Crystal	Space group	Functional	Result	measured
trirutile Al2TeO6	-	HSE06	ε_inf 3.46; refractive index n 1.86; linear birefringence 0.072; sub-gap reflectivity R 0.090; high-frequency polarizability α_∞ 9.31 Å³ per formula unit	-
TiS3	Cmcm	r²SCAN+rVV10	atomic volume 19 Å³ per atom	TiS3 (P21/m): volume = 18.12 Å³/atom (293 K, diffraction)
Cs3NaPb2F9	P-3m1	r²SCAN	visible light transmittance of a 10 nm film 98 %; spectral extent of optical hyperbolicity 0.42 eV; avg. Im ε_inter for λ from 800 to 2500 nm 1.2	-
MnSn2Te4	C2/m	r²SCAN+rVV10	rms displacement of Te along the a axis at 298 K 0.121 Å; b-axis RMS displacement of Te at 298 K 0.122 Å; root mean square atomic displacement (Te, ∥ c, 298 K) 0.125 Å	-